{"compound": "HfZrSnC", "space_group": "P6₃mc, hexagonal", "method": "r2SCAN", "resistivity ρ at 300 K [uOhm cm]": 17.1}
{"compound": "TaTiSi₂", "space_group": "Amm2, orthorhombic", "method": "r2SCAN", "resistivity ρ at 300 K [uOhm cm]": 27.3}
{"compound": "Ti4N5", "space_group": "I4/m", "method": "r2SCAN", "resistivity ρ at 300 K [uOhm cm]": 76.0}
{"compound": "TiV₂Ir", "space_group": "F4̄3m, cubic", "method": "PBEsol", "resistivity ρ at 300 K [uOhm cm]": 9.9}
{"compound": "MgZr₃", "space_group": "Pmmn, orthorhombic", "method": "PBEsol", "resistivity ρ at 300 K [uOhm cm]": 91.3}
{"compound": "ordered Ta₀.₆₂₅Nb₀.₃₇₅", "space_group": "P4/mmm, tetragonal", "method": "r2SCAN", "resistivity ρ at 300 K [uOhm cm]": 18.3}
{"compound": "AuPd₃In₂", "space_group": "Amm2, orthorhombic", "method": "r2SCAN", "resistivity ρ at 300 K [uOhm cm]": 10.0}
{"compound": "RuAl", "space_group": "P213", "system": "on the lattice of PtAl", "method": "PBEsol", "resistivity ρ at 300 K [uOhm cm]": 58.5, "measured": "unstrained RuAl (Pm-3m): resistivity = 14.3 μΩ cm (polycrystal, 300 K, van der Pauw)"}
{"compound": "BaSrSi2", "space_group": "Amm2", "method": "r2SCAN", "resistivity ρ at 300 K [uOhm cm]": 51.0}
{"compound": "LiNi₂Sn", "space_group": "Fm3̄m, cubic", "method": "PBEsol + spin-orbit coupling", "resistivity ρ at 300 K [uOhm cm]": 8.9}
{"compound": "Sc₂BC₂", "space_group": "I4/mmm, tetragonal", "method": "r2SCAN", "resistivity ρ at 300 K [uOhm cm]": 20.3}
{"compound": "Y₄PtAg₃", "space_group": "P4/mmm, tetragonal", "method": "r2SCAN", "resistivity ρ at 300 K [uOhm cm]": 22.2}
{"compound": "Ir5Sn7", "space_group": "I4mm", "method": "PBEsol + spin-orbit coupling", "resistivity ρ at 300 K [uOhm cm]": 100.0}
{"compound": "Ti₅NbAl₂C₄", "space_group": "P3m1, trigonal", "method": "r2SCAN", "resistivity ρ at 300 K [uOhm cm]": 43.9}
{"compound": "LaRu₂Al₂B", "space_group": "P4/mmm, tetragonal", "method": "r2SCAN", "resistivity ρ at 300 K [uOhm cm]": 28.0}
{"compound": "LaIrGe", "space_group": "I4₁md, tetragonal", "method": "PBEsol + spin-orbit coupling", "resistivity ρ at 300 K [uOhm cm]": 110.0}